Computed values

r²SCAN predicts that mercury(II) sulfide in P63mc, No. 186 has a softest optical mode frequency at q = 0 (negative if unstable) of 13.70 cm⁻¹. MACE-MPA-0 (machine-learned potential) gives HfZrCo4 in P-3m1 a softest optical mode frequency at q = 0 (negative if unstable) of 64.49 cm⁻¹. LDA gives InAlTe3 in Cc a softest optical mode frequency at q = 0 (negative if unstable) of 37.45 cm⁻¹. MACE-MPA-0 (machine-learned potential) gives PtSO4 in I-4 a softest optical mode frequency at q = 0 (negative if unstable) of 119.9 cm⁻¹. HSE06 predicts that Na2LiSb in F-43m, No. 216 has a softest optical mode frequency at q = 0 (negative if unstable) of 107.5 cm⁻¹. r²SCAN gives InAl3P2SbAs in Amm2, No. 38 (6 GPa) a softest optical mode frequency at q = 0 (negative if unstable) of 13.28 cm⁻¹. r²SCAN gives Ga5NAs4 in Imm2 a softest optical mode frequency at q = 0 (negative if unstable) of 58.11 cm⁻¹. PBEsol gives FeZnSn2O6 in R3, No. 146 a softest optical mode frequency at q = 0 (negative if unstable) of 112.0 cm⁻¹. HSE06 gives RbAgNa2SeS in Imm2, No. 44 a softest optical mode frequency at q = 0 (negative if unstable) of -68.36 cm⁻¹. SevenNet-0 (machine-learned potential) gives CaCu2P4 in I4/mmm a softest optical mode frequency at q = 0 (negative if unstable) of -33.54 cm⁻¹. r²SCAN predicts that Ta2Al in I4/mmm, No. 139 has a softest optical mode frequency at q = 0 (negative if unstable) of 145.4 cm⁻¹. In the lab, unstrained SnS2 (P-3m1) shows an electronic permittivity of 7.6 (in the basal plane) and a refractive index of 2.85 (at 589 nm, middle principal value). r²SCAN predicts that stannic sulfide in Fd-3m, No. 227 (shear strain of +5.4% between the [001] and [110] directions) has a softest optical mode frequency at q = 0 (negative if unstable) of 60.74 cm⁻¹, an ε_∞ (isotropic average) of 6.413 and a mean long-wavelength refractive index of 2.533. PBEsol predicts that TiCd2 in P6/mmm has a softest optical mode frequency at q = 0 (negative if unstable) of 41.71 cm⁻¹. PET-MAD-S 1.6 (machine-learned potential) predicts that LaPdPb2Si in I4mm, No. 107 (using the LaPdGe2Si cell parameters) has a softest optical mode frequency at q = 0 (negative if unstable) of 90.45 cm⁻¹. HSE06 gives Pt2Al3 in I4/mmm (on the lattice of Co2Al3) a softest optical mode frequency at q = 0 (negative if unstable) of 91.88 cm⁻¹. LDA predicts that GaSnSe3 in P-31m, No. 162 (+1.5% equibiaxial strain in (0001)) has a softest optical mode frequency at q = 0 (negative if unstable) of 36.80 cm⁻¹. r²SCAN gives MnCuN in P4/nmm, No. 129 (12 GPa) a softest optical mode frequency at q = 0 (negative if unstable) of 123.2 cm⁻¹. HSE06 predicts that Ta3Cu2 in I4/mmm, No. 139 (4 GPa) has a softest optical mode frequency at q = 0 (negative if unstable) of 100.3 cm⁻¹. SevenNet-0 (machine-learned potential) predicts that InGaPSb in R3m has a softest optical mode frequency at q = 0 (negative if unstable) of 29.14 cm⁻¹. r²SCAN gives CsAg2RhF6 in R-3, No. 148 (uniaxially strained by +1.6% along [11-20]) a softest optical mode frequency at q = 0 (negative if unstable) of 40.78 cm⁻¹, an ε_∞ (isotropic average) of 2.905 and a mean long-wavelength refractive index of 1.704. MACE-MPA-0 (machine-learned potential) predicts that HgCd2S2Se in I4mm, No. 107 has a softest optical mode frequency at q = 0 (negative if unstable) of 32.39 cm⁻¹. PET-OMat-S (machine-learned potential) predicts that Cu2InFeSe4 in I-42m, No. 121 has a softest optical mode frequency at q = 0 (negative if unstable) of 62.61 cm⁻¹. PBEsol predicts that cubic potassium metatantalate (uniaxially strained by +0.5% along [110]) has a softest optical mode frequency at q = 0 (negative if unstable) of 70.74 cm⁻¹. r²SCAN predicts that Zr2VN3 in Immm, No. 71 has a softest optical mode frequency at q = 0 (negative if unstable) of 161.1 cm⁻¹.